DFT (PBEsol) gives ordered Hf$_{0.5}$Zr$_{0.25}$Ti$_{0.25}$O$_{2}$ (I-4) (+2.4% (100) biaxial strain) (remark: doubtful) a directionally averaged hole effective mass (harmonic mean) of 1.977 mₑ. hybrid DFT (HSE06) predicts that K$_{2}$TlBi (Fm-3m) has a calculated band gap E$_{g}$ of 0.8 eV. DFT (PBEsol) gives zinc-blende cadmium(II) sulfide (F-43m) (+1% axial strain in the [001] direction) a mass density of 4.829 g/cm3, a ⟨d$_{NN}$⟩ of 2.527 angstrom, a smallest first-neighbour distance of cadmium of 2.527 angstrom, a distance from Cd to its farthest first-shell neighbor of 2.527 angstrom and a ⟨ε$_{⊥}$⟩ of -0.422 %. Measurements on unstrained CdS (cubic, F-43m) find a density of 4.82 g/cm³. r²SCAN+U predicts that AgCo$_{2}$Cl$_{6}$ (C2/m) has a highest magnetic moment on any atom of 2.67 μ_B, a saturation magnetisation μ_0M_s of 0.00 T and a min(E$_{non}$-FM) − E$_{FM}$ of -4 meV per magnetic atom. PW91 gives α-Sn (Fd-3m) a calculated band gap E$_{g}$ of 0.0 eV. Measurements on it find a band gap of 0.0 eV (α, 0 K). HSE06@PBE predicts that zinc silicon nitride (R3m) has a calculated direct gap E$_{g}$,dir of 2.166 eV. PET-OMat-S (machine-learned potential) gives CdBi$_{2}$O$_{6}$ (P-31m) a shear modulus (VRH average) of 34.40 GPa, a Young's modulus E in the Hill approximation of 91.44 GPa, a C11 of 181.9 GPa, a C12 of 101.5 GPa, a C13 of 52.72 GPa and a C33 of 94.80 GPa. r²SCAN+rVV10 predicts that La$_{3}$Ac$_{3}$B$_{2}$N$_{7}$ (Cm) has a mass density of 8.16 g/cm3, a ΔE vs. competing phases of 19 meV atom⁻¹, an E$_{coh}$ per atom of 6.19 eV atom⁻¹ and a N(E$_{F}$) of 0.07 per eV per atom. r²SCAN+U predicts that Rb2MnO4 (C2/m) has a mass density of 3.69 g/cm3. r²SCAN+U gives Mn$_{3}$O$_{5}$ (P-1) a highest magnetic moment on any atom of 4.12 μ_B, a saturation magnetisation μ_0M_s of 0.00 T and a min(E$_{non}$-FM) − E$_{FM}$ of -2 meV per magnetic atom. DFT (r2SCAN) gives ZrTi$_{2}$Zn$_{2}$ (I4/mmm) a magnetic moment per atom of 0.0 μB/atom. GW (G0W0@PBE) gives antifluorite dilithium selenide (at 1.5 GPa) a calculated band gap E$_{g}$ of 4.4 eV. DFT (PBE) gives ilmenite sodium metabismuthate a mass density of 6.15 g/cm3, a ΔE vs. competing phases of -20 meV atom⁻¹ and an E$_{coh}$ per atom of 3.75 eV atom⁻¹. When NaBiO3 (R-3) is measured, the density is 6.5 g/cm³ (given as relative density). DFT (r2SCAN) predicts that Lu$_{4}$Os$_{7}$Ge$_{6}$ (Im-3m) has a mass density of 14.58 g/cm3, an E$_{coh}$ per atom of 6.19 eV atom⁻¹ and a N(E$_{F}$) of 0.83 per eV per atom. DFT (r2SCAN) predicts that PtRh$_{2}$O$_{4}$ (Fmmm) has a mass density of 8.78 g/cm3, a ΔE vs. competing phases of 233 meV atom⁻¹, an E$_{coh}$ per atom of 4.58 eV atom⁻¹ and a N(E$_{F}$) of 0.65 per eV per atom. PET-OMAD-S (machine-learned potential) gives ordered BaTe$_{0.5}$S$_{0.5}$ (P4/mmm) a bulk modulus K of 37 GPa. DFT (r2SCAN) gives Na$_{2}$Al$_{2}$O(BO$_{3}$)$_{2}$ (P-31c) a high-frequency dielectric constant ε$_{∞}$ of 2.39, a frequency of the lowest-lying optical mode of -68 cm^-1 and a top of the phonon spectrum at Γ with the LO–TO correction applied of 1413 cm^-1. WC predicts that dizirconium silicide (I4/mcm) has a density of states N(E) averaged over approximately E$_{F}$ ± 0.2 eV of 0.505 states/eV per atom. DFT (r2SCAN) predicts that BaPoF4 (I4/mcm) has a ΔE$_{f}$ of -3.0 eV atom⁻¹. MEAM (force field) predicts that α-titanium (+3% (0001) biaxial strain) has a volume of 18 Å³ per atom. Experiment gives unstrained Ti (P63/mmc) a volume of 17.66 Å³/atom (diffraction). DFT (PBEsol) predicts that Pb4HfZrSn2O12 (Amm2) (+1% biaxial strain in the (100) plane) has a calculated direct gap E$_{g}$,dir of 2.305 eV. PET-OMat-S (machine-learned potential) predicts that ordered Mo$_{0.5}$W$_{0.5}$N (P-6m2) has a volume of 10 Å³ per atom. DFT (PBE) gives Ag3Au (Fm-3m) a volume of 18 Å³ per atom. DFT (r2SCAN) predicts that CrHfN$_{2}$ (I4$_{1}$/amd) has a mass density of 10.16 g/cm3, a ΔE vs. competing phases of 38 meV atom⁻¹, an E$_{coh}$ per atom of 6.21 eV atom⁻¹ and a N(E$_{F}$) of 0.30 per eV per atom.